Calculated properties

m-HfO2, C at the O position neighboring Nb at the Hf position by DFT (r2SCAN) (remark: C_O–Nb_Hf(+7) may not be converged; C_O–Nb_Hf(+5) may not be converged) => ε(7+/5+) − Ev 1.08 eV
InB3N2As2 (P3m1) by DFT (PBEsol) => atomic volume 12.2 Å³ per atom
Rb3NaIrO6 (R-3c) by DFT (r2SCAN) => theoretical bandgap 0.08 eV
kagome-staircase Ni3V2O8 by r²SCAN+U => bulk modulus 142 GPa; vs experimental value: bulk modulus 143 GPa (powder, high-pressure X-ray diffraction to 7.6 GPa)
BaSi2O4(OH)2·2H2O (P21/c), (001) surface, ending in H (out of O3H) over O (out of SiOH), H, SiH (out of SiOH), H, 3 O (out of O3H) and BaO, from the bulk band edges by hybrid DFT (HSE06) => surface electron affinity χ 1.02 eV
Ba2 Ga2 Zn1 (Immm, #71) by DFT (r2SCAN) => plasma energy 2.95 eV, Fermi-surface rms average of vF 4.28 ×10⁵ m/s, λ × ρ0 26.5 ×10⁻¹⁶ Ω m², min. plasma freq. 1.02 eV, largest intraband plasma frequency 4.10 eV, electrical resistivity times electron mean free path (ρ·λ) for transport along the best axis 15.3 ×10⁻¹⁶ Ω m²
rock-salt CaTe (Fm-3m), at 300 K by r²SCAN+rVV10 => median mean free path of heat-carrying phonons 50 nm, median velocity of the phonons responsible for heat conduction 2.1 km/s, median relaxation time of heat-carrying phonons 26 ps
Cr1 La2 N3 (Immm, #71) by r²SCAN + spin-orbit coupling => magnetocrystalline anisotropy constant 0.24 MJ/m³, E_MCA 0.14 meV per magnetic atom
Al1 Mg1 Pt1 (Pnma, #62), (101) slab, MgPt-terminated, with Mg beneath by DFT (r2SCAN) => average surface stress (fxx + fyy)/2 (positive in tension) 1.0 N/m
Ca5 Cl12 Pb1 (C2/m, #12) by r²SCAN+rVV10 => energy above the ground-state hull 41 meV/atom, crystal binding energy relative to isolated atoms 4.21 eV/atom, crystal density 2.75 g/cc, formation energy E_f calculated with spin–orbit coupling (SOC) -2.526 eV/atom
BiSbTe3 (R3m) by DFT (r2SCAN) => electronic density of states near the Fermi level (within about 0.2 eV) 0.071 states/eV per atom
Cu3 N1 (Pm-3m, #221), Dy at the Cu position by r²SCAN with HSE06 band edges (remark: further charges may be stable; 4f levels left out) => ε(2+/+) − Ev 0.79 eV, Ec − ε(2+/+) 0.07 eV, ε(+/0) − Ev 0.85 eV, Ec − ε(+/0) 0.02 eV
ferroelectric orthorhombic ZrO2(110) on a rhombohedral KPrS2(10-14) substrate by r²SCAN+rVV10 => interface separation energy 0.951 J/m², shortest distance across the interface 2.30 Å, interface dipole Δ -0.382 eV
Cu2 Na2 S4 Th1 (C2/m, #12) by DFT (r2SCAN) => DOS effective mass md* of the conduction band 1.4 m_e, conduction band effective density of states Nc at room temperature 4.4e+19 cm^-3, energy separation between the two lowest conduction bands 0.83 eV, valence-band hole effective mass 1.2 m_e, valence-band density-of-states effective mass 2.8 m_e, effective density of states in the valence band at room temperature 1.2e+20 cm^-3
La2CuPS5 (Ima2) by HISS => theoretical bandgap 3.12 eV
Bi2 Cl1 O4 Tb1 (P4/mmm, #123), temp. 600 K by DFT (r2SCAN) => median mean free path of heat-carrying phonons 12 nm, median velocity of the phonons responsible for heat conduction 2.2 km/s, median relaxation time of heat-carrying phonons 5.9 ps
C19H24N4O3 (P1, #1) by r²SCAN+rVV10 => energy above the ground-state hull 147 meV/atom, crystal binding energy relative to isolated atoms 4.81 eV/atom, crystal density 1.36 g/cc
Bi1 Ca1 Cl6 Li1 (P-31c, #163) by r²SCAN+rVV10 => electron effective mass 2.30 m_e
Cu2O(SeO3) (P21/c) by r²SCAN+U => ΔHf -0.87 eV/atom
Al1 Cu1 Se1 Te1 (Cc, #9), (11-1) slab, Cu-terminated, with Se beneath and, on the other side, Te-terminated, with Al, Te and Al beneath by DFT (r2SCAN) => average surface energy of the two slab faces 0.44 J/m², average isotropic surface stress (positive = tensile) 0.0 N/m
V9Sb7O32 (P-1) by r²SCAN+U => DOS effective mass md* of the conduction band 5.5 m_e, conduction band effective density of states Nc at room temperature 3.2e+20 cm^-3, energy separation to the next conduction band of the same spin 0.01 eV, valence-band hole effective mass 12 m_e, valence-band density-of-states effective mass 6.7 m_e, effective density of states in the valence band at room temperature 4.4e+20 cm^-3
Al1 Cd1 Cu1 S3 (Cm, #8) by r²SCAN + spin-orbit coupling (remark: The undoped crystal's own electrons and holes change the coefficient by 10 μV/K or more up to 10¹⁸ per cm³ at 900 K, and the second set's often at heavier doping and lower temperature too. Those values hang on the gap, and on giving electrons and holes the same relaxation time. r2SCAN usually makes a gap too narrow. HSE06 gives these bands a gap of 1.93 eV) => Seebeck coefficient S of the undoped material in its most conductive direction at 600 K -219 μV/K, Seebeck coefficient S of the undoped material in its most conductive direction at 900 K -144 μV/K, Seebeck coefficient S of the undoped material at 600 K along the axis of second-highest conductivity -795 μV/K, Seebeck coefficient S of the undoped material at 900 K along the axis of second-highest conductivity -564 μV/K, undoped Seebeck coefficient along the third-best conducting direction at 600 K -916 μV/K, undoped Seebeck coefficient along the third-best conducting direction at 900 K -627 μV/K
Al10 Mo1 Nb1 (P312, #149) by DFT (PBEsol) => atomic volume 15.6 Å³ per atom
LaIrGeSi2 (I4mm) by DFT (r2SCAN) => plasma energy 3.58 eV, Fermi-surface rms average of vF 5.69 ×10⁵ m/s, λ × ρ0 22.8 ×10⁻¹⁶ Ω m², min. plasma freq. 3.51 eV, largest intraband plasma frequency 3.71 eV, electrical resistivity times electron mean free path (ρ·λ) for transport along the best axis 19.7 ×10⁻¹⁶ Ω m²